Simulation summary

| Crystal | Symmetry | Method | Volume per atom [Å3/atom] | experiment |
|---|---|---|---|---|
| cubic trimanganese silicide | Pm-3m, #221 | r2SCAN meta-GGA | 12 | Mn3Si (Fm-3m): volume = 11.71 Å³/atom (diffraction) |